First-principles data

In2F3 (space group P-1) by r2SCAN shifted to the HSE06 gap -> onset of direct absorption at 10 per μm 1.58 eV, efficiency of an ideal solar cell 0.5 μm thick by direct absorption 13.2 %
Sc6Ni15Si7 (space group R3m) by r2SCAN -> formation energy -0.73 eV/atom
SrMnIrAs2 (space group I-4m2) by r2SCAN -> volume 20.2 Å³/atom
YScO2Te (space group P21/m) by HSE06 -> calculated least direct gap 2.93 eV, calculated band gap with spin-orbit coupling 1.94 eV, calculated least direct gap with spin-orbit coupling 2.83 eV
Ti4ZnAl3 (space group P4/mmm) by r2SCAN -> electrons per atom (filled shells, Ti 3d) 3.0, band centre from the Fermi level (filled shells, Ti 3d) -1.52 eV, electrons per atom (filled shells, Zn 3d) 9.9, band centre from the Fermi level (filled shells, Zn 3d) -7.31 eV, electrons per atom (filled shells, Al 3p) 2.5, band centre from the Fermi level (filled shells, Al 3p) -3.07 eV
Al8C3N4 (space group R-3m), at 600 K by r2SCAN -> median free path (heat carriers) 23 nm, median speed (heat carriers) 5.2 km/s, median lifetime (heat carriers) 4.0 ps
BaCuO2Br (space group Cmcm) by r2SCAN -> elastic constant (C44) 13.6 GPa, elastic constant (C55) 21.0 GPa, elastic constant (C66) 14.6 GPa
BaSrCdAs2 (space group Cmc21), -2% biaxial strain in the (001) plane by HSE06 (remark: without LO-TO splitting) -> highest zone-center phonon 187 cm-1
LaAmO4 (space group R-3m) by r2SCAN -> calculated band gap 0.00 eV
tetragonal zirconia-type ZrO2 (001) with a Sb (0001) overlayer by r2SCAN+rVV10 -> spacing 2.59 Å
Ba3BiP (space group P21/c) by r2SCAN+rVV10 -> mean Bader charge (Ba) 1.24 e, mean Bader charge (Bi) -1.81 e, mean Bader charge (P) -1.91 e
La3NS3 (space group Pnma), at 600 K by r2SCAN -> median free path (heat carriers) 6.6 nm, median speed (heat carriers) 1.9 km/s, median lifetime (heat carriers) 3.6 ps
HgInGaS4 (space group I-4), 1 + 1 superlattice by PET-OMat-S (machine-learned potential) -> bulk modulus 32 GPa
CsGd(NH2)4 (space group Cc) by r2SCAN -> field gradient Vzz (Cs) 7.80 ×10²¹ V/m², field gradient's asymmetry (Cs) 0.34, quadrupole coupling size (Cs) 0.647 MHz, highest NQR line (Cs) 0.137 MHz, field gradient Vzz (Gd) -4.42 ×10²¹ V/m², field gradient's asymmetry (Gd) 0.92
Nb12O29 (space group C2/m), +0.8% biaxial strain in the (100) plane by PBEsol -> calculated band gap 0.00 eV
Ba2MgAg6In (space group C2/m) by r2SCAN -> electrons per atom (filled shells, In 5p) 2.9, band centre from the Fermi level (filled shells, In 5p) -1.99 eV
olivine-type beryllium aluminate, on the r2SCAN structure by PBE0 -> calculated least direct gap 9.08 eV [experiment: band gap = 9.0 eV (chrysoberyl, single crystal)]
Nb4Au (space group Fmmm) by r2SCAN -> elastic constant (C44) 41.4 GPa, elastic constant (C55) 60.7 GPa, elastic constant (C66) 28.4 GPa
HgIn5Br6 (space group C2/m) by r2SCAN+rVV10 -> magnetic moment 0.00 μB/atom
SrCa2P2 (space group P-3m1) by HSE06 -> formation energy -1.25 eV/atom
MgZnMn4S8 (space group I-4m2) by r2SCAN -> highest phonon frequency 392 cm-1
cubic europium titanate by rev-vdW-DF2 -> bulk modulus 187 GPa [experiment: bulk modulus = 180.9 GPa (cubic perovskite, powder, 300 K, high-pressure x-ray diffraction)]
VCr4Al, (101) film, about 8 Å thick by PBEsol+DMFT -> largest lasting moment of a d shell in the paramagnet 0.742 μB, largest instantaneous moment of a d shell 2.214 μB, mass enhancement of the quasiparticles 1.378
Ba2MnHfSe5 (space group Cmc21), at 300 K by r2SCAN+rVV10 -> lattice thermal conductivity within one 100 nm grain (a) 1.6 W/(m K), lattice thermal conductivity within one 100 nm grain (b) 0.53 W/(m K), lattice thermal conductivity within one 100 nm grain (c) 0.66 W/(m K)